DFT results

a hybrid's calculation of manganese's light (HSE06 ΔSCF on r2SCAN+U's structure, scaled to measurement) predicts that LuY3Cu4Mg12S20 (Pmm2) (ion: Mn2+) has an Eem(Mn²⁺) of 1.72 eV. a hybrid's calculation of manganese's light (HSE06 ΔSCF on r2SCAN+U's structure, scaled to measurement) predicts that CaBiMgO6As (Pnma) has an Eem(Mn²⁺) of 1.6 eV. a hybrid's calculation of manganese's light (HSE06 ΔSCF on r2SCAN+U's structure, scaled to measurement) gives CaRh2O4 (Pnma) an Eem(Mn²⁺) of 2.352 eV.